Simulation summary

Calculations on Ta₂NiIr in #139 with r2SCAN yield a volume of 15.0 Å³/atom.
With r2SCAN, we obtain for La₂ZnPtO₆ in #12 a volume of 12.6 Å³/atom.
With LAK, we obtain for Nb₃Pd in #223 a volume of 18.1 Å³/atom.
Calculations on KRb₂Pb₂Cl₈ in #2 with r2SCAN yield a volume of 42.0 Å³/atom.
Calculations on Tl2Ge4S5 in P21/c with vdW-DF3-opt2 yield a volume of 23.1 Å³/atom.
Calculations on CuAu₆In in #38 with r2SCAN yield a volume of 17.3 Å³/atom.
With r²SCAN+rVV10, we obtain for Ra3Mn2S6 in I4/mmm a volume of 26.6 Å³/atom.
With r²SCAN+rVV10, we obtain for Tb₅GeTe₄ in #87 a volume of 28.5 Å³/atom.
With r2SCAN, we obtain for Pt₆Zn₅Ge in #71 a volume of 14.4 Å³/atom.
With r2SCAN, we obtain for KBiTc₂O₆ in #146 a volume of 12.6 Å³/atom.
Calculations on Ag₂Al₂STe₃ in #5 with PET-OMAD-S (machine-learned potential) yield a volume of 27.3 Å³/atom.
Calculations on CrAmO3 in Pnma with r²SCAN+U yield a volume of 11.4 Å³/atom.
With r²SCAN+rVV10, we obtain for CsAuCl₂ in #194 a volume of 47.2 Å³/atom.
With r2SCAN, we obtain for Ca3GdTe4 in R-3m a volume of 31.7 Å³/atom.
Calculations on ditantalum silicide in #140 (biaxial ε∥ = -3%, (001) plane) with PBEsol yield a volume of 15.4 Å³/atom.
Calculations on HfRu₂Te₆ in #6 with r²SCAN+rVV10 yield a volume of 25.2 Å³/atom.
Calculations on Ca12Bi4PN3 in Im-3m with r²SCAN+rVV10 yield a volume of 24.9 Å³/atom.
Calculations on K₂Li₂SnSe₄ in #12 with HSE12 yield a volume of 24.8 Å³/atom.
With r²SCAN+rVV10, we obtain for Rb₄H₂S in #141 a volume of 32.0 Å³/atom.
With r²SCAN+rVV10, we obtain for KCuZrTeS₂ in #63 a volume of 25.1 Å³/atom.
With PET-OMAD-S+D3(BJ) (machine-learned potential), we obtain for palmierite-type strontium orthovanadate (biaxial ε∥ = -2.4%, (0001) plane) a volume of 13.0 Å³/atom. Experimentally, unstrained Sr3V2O8 (R-3m) has a volume of 14.10 Å³/atom (diffraction).
Calculations on BaIn₂Ge₂ in #164 with r2SCAN yield a volume of 28.5 Å³/atom.
Calculations on ordered Na₀.₅Li₁.₅Te in #115 with PBEsol yield a volume of 24.8 Å³/atom.
With r2SCAN, we obtain for Hf₈Sn in #139 a volume of 22.1 Å³/atom.